DFT results

crystal; symmetry; system; method; remark; result; measured
Ba4Mn2O7; Cmce; at 600 K; r2SCAN+U; -; "cubic anharmonic force as a percentage of the harmonic force at classical thermal displacements 23; percent of heat-carrying phonon scattering due to four-phonon processes 8; percentage of lattice thermal conductivity from wave-like tunnelling 18"; -
Ca4P2Te; I-42d; (100) surface, ending in half a plane of Te over 2 Ca, from the bulk band edges; hybrid DFT (HSE06); -; surface IP 4.42 eV; -
FeP3; Im-3; -; DFT (r2SCAN); -; magnetization M 0.23 μB/atom; -
Tl2VCl5; P4/mmm; -; r2SCAN+U+rVV10; -; magnetization M 0.00 μB/atom; -
amorphous Hf0.54Al0.23Si0.23O0.754N0.754; -; -; r2SCAN+rVV10; "a learned potential made the glass; this method failed its lab check; its conductivities tend to be low"; "κ_AF at 100 K 0.331 W/m-K; κ_AF at 150 K 0.472 W/m-K; κ_AF at 200 K 0.585 W/m-K; κ_AF at 250 K 0.673 W/m-K; κ_AF at 400 K 0.827 W/m-K; κ_AF at 500 K 0.879 W/m-K"; -
CsNO3; #59; -; hybrid DFT (HSE06); -; theoretical energy gap 5.23 eV; -
Ti7MnFe16Si8; #160; -; DFT (r2SCAN); -; V/N 11.2 Å3/atom; -
CaAl2Si3O10; #9; -; DFT (r2SCAN); -; "electron effective mass m* along a direction tilted 12° from the reciprocal axis a* 0.52 m0; effective mass m_n* for electrons 12° away from the c axis 0.55 m0; effective mass of electrons along the crystallographic b axis 0.56 m0"; -
Li2WO3(TeO3); #14; r²SCAN-relaxed geometry; HSE06 with spin-orbit coupling; -; theoretical smallest direct gap 4.83 eV; -
TaPt; #51; uniaxial [001] strain of +2%, laterally clamped; hybrid DFT (HSE06); -; lowest optical phonon frequency at Γ (imaginary shown as negative) 43.96 cm⁻¹; -
ordered PbSe0.5Te0.5; #31; (1 0 0) surface, 9.1 Å thick film; TM; doubtful: it includes the strain energy of another functional's geometry; surface energy γ 0.35 J/m^2; -
Nb2Se3; #11; under biaxial strain of +1.2% in the (100) plane; DFT (r2SCAN); -; V/N 21.0 Å3/atom; unstrained Nb2Se3 (P21/m): volume 20.02 Å³/atom (diffraction)
Sc2SbTe; #166; (11-20) surface, 6.2 Å thick film; PET-MAD-S 1.6 (machine-learned potential); -; surface energy γ 1.01 J/m^2; -
KP4N7; #62; -; DFT (r2SCAN); -; "ΔE_hull 0.0 meV/atom; cohesion energy 4.64 eV per atom; ρ_calc 3.07 g/cm^3"; -
RhIrCu2; #129; (0 0 1) surface; DFT (r2SCAN); -; WF 4.47 eV; -
MgZn2WO6; R3; -; r2SCAN + spin-orbit coupling; -; "SOC-induced valence-band spin splitting 16 meV; conduction-electron spin splitting 14 meV; conduction-band spin-splitting coefficient α 0.22 eV Å"; -
TaNb11; #71; (0 1 1) surface, Nb-terminated, with Nb, Nb, Nb, Nb and Ta beneath; DFT (r2SCAN); -; WF 3.73 eV; -
Cu2HgSiTe2Se2; #5; -; r2SCAN+rVV10; -; "ΔE_hull 31 meV/atom; cohesion energy 3.25 eV per atom; ρ_calc 6.44 g/cm^3; SOC-corrected formation energy -0.223 eV per atom"; -
CuP2O6; #15; -; r2SCAN+U; -; V/N 14.4 Å3/atom; -
Zn2Fe3(SeO4)6; #2; -; r2SCAN+U; -; theoretical smallest direct gap 0.62 eV; -
Ge2SeS; P21/m; -; r2SCAN and r2SCAN+rVV10; -; highest polar LO phonon frequency 317 cm⁻¹; -
KAlSiO4; #82; +3.6% equibiaxial strain in (110), other strain components zero; HSE06+BSE; -; "E_b^exc of the direct-exciton ground state 1.107 eV; index of refraction at 589 nm (excitons included) 1.576"; unstrained KAlSiO4 (kaliophilite): refractive index 1.532 (at 589 nm, single tabulated index)
α-Zn3(PO4)2; C2/c; -; hybrid DFT (HSE06); -; theoretical smallest direct gap 5.57 eV; -
Zr5N5O2; C2/m; neutral N vacancy (5-fold site), 36-atom cell; DFT (r2SCAN); -; "mean radial displacement of the defect's first coordination shell (positive outward) 0.084 Å; maximum atomic displacement in the host lattice 0.185 Å"; -